Compound & Space group & Case & Theory & Volume [Å³ per atom] & lab value \\
\hline
Ca5Ir9B2Sb2 & #187 & - & DFT (PBE) & 17 & - \\
Cr3Pt & #223 & - & r2SCAN meta-GGA & 14 & volume = 13.08 Å³/atom (diffraction) \\
Pt2Al3 & #164 & uniaxially strained by +0.5% along [0001] & r2SCAN meta-GGA & 16 & - \\
uranium(VI) oxide & #164 & - & r2SCAN+rVV10 & 14 & UO3 (Pm-3m): volume = 17.82 Å³/atom (diffraction) \\
KLaBe3O5 & #150 & - & r2SCAN+rVV10 & 13 & - \\
Sr2P2Se6 & #14 & - & r2SCAN+rVV10 & 27 & volume = 26.68 Å³/atom (diffraction) \\
Zn2NCl & #115 & - & r2SCAN meta-GGA & 16 & - \\
LaSbTe & P4/nmm & - & r2SCAN+rVV10 & 31 & - \\
K2Bi2Ta2WO12 & #7 & - & r2SCAN meta-GGA & 13 & - \\
GaBPSb & #156 & - & RPBE & 20 & - \\
Ba3Y2WO9 & #164 & - & r2SCAN meta-GGA & 16 & - \\
L12 ScAl3 & Pm-3m & -4.5% biaxial strain in the (110) plane & revPBE & 16 & - \\
sodium auride & #194 & - & r2SCAN meta-GGA & 21 & - \\
B20 PtAl & #198 & - & PET-OMAD-S (machine-learned potential) & 14 & - \\
BaCaSn & #129 & - & r2SCAN+rVV10 & 38 & - \\
D022 NbAl3 & I4/mmm & - & r2SCAN meta-GGA & 16 & - \\
hexagonal niobium disilicide & - & - & DFT-LDA & 14 & volume = 14.60 Å³/atom (diffraction) \\
CsNb4Br11 & #51 & - & r2SCAN+rVV10 & 27 & volume = 27.29 Å³/atom (diffraction) \\
Cs2SeF6 & #225 & - & r2SCAN+rVV10 & 20 & - \\
LiSn2Se3 & #71 & - & r2SCAN+rVV10 & 24 & - \\
SrEuAs2 & #194 & - & r2SCAN meta-GGA & 30 & - \\
Sr3Au2Te2 & R-3m & - & DFT (PBE) & 33 & - \\
AuGa2 & Fm-3m & - & MACE-MPA-0 (machine-learned potential) & 20 & volume = 18.57 Å³/atom (diffraction) \\
LiHgBS3 & #9 & - & r2SCAN+rVV10 & 20 & - \\
scheelite-type hafnium germanate & - & - & DFT-LDA & 10 & volume = 10.34 Å³/atom (diffraction) \\
cubic BAs & F-43m & at 5 GPa & r2SCAN meta-GGA & 13 & BAs (F-43m) at ambient pressure: volume = 13.63 Å³/atom (diffraction) \\
Ta5C2PCl & #164 & - & r2SCAN+rVV10 & 15 & - \\
Cu2CoO3 & #59 & - & r2SCAN meta-GGA & 10 & volume = 9.98 Å³/atom (diffraction) \\
Mn5Si3-type Y5Si3 & - & - & DFT (PBE) & 25 & - \\
PbSe & I4/m & - & DFT (PBE) & 39 & PbSe (Fm-3m): volume = 28.67 Å³/atom (298 K, diffraction) \\
thorium nitride iodide & #129 & - & r2SCAN+D4 & 26 & - \\
Li5ReN4 & #59 & - & r2SCAN meta-GGA & 11 & - \\